With r2SCAN+rVV10, we obtain for RbVCl<sub>3</sub> [P6<sub>3</sub>/mmc, No. 194] an atomic volume of 24.8 Å³ per atom. As measured, it has a volume of 25.77 Å³/atom (diffraction).
Calculations on Ca<sub>4</sub>Cr<sub>2</sub>O<sub>7</sub> [Cmce, No. 64] with PBE+U yield an atomic volume of 13.0 Å³ per atom.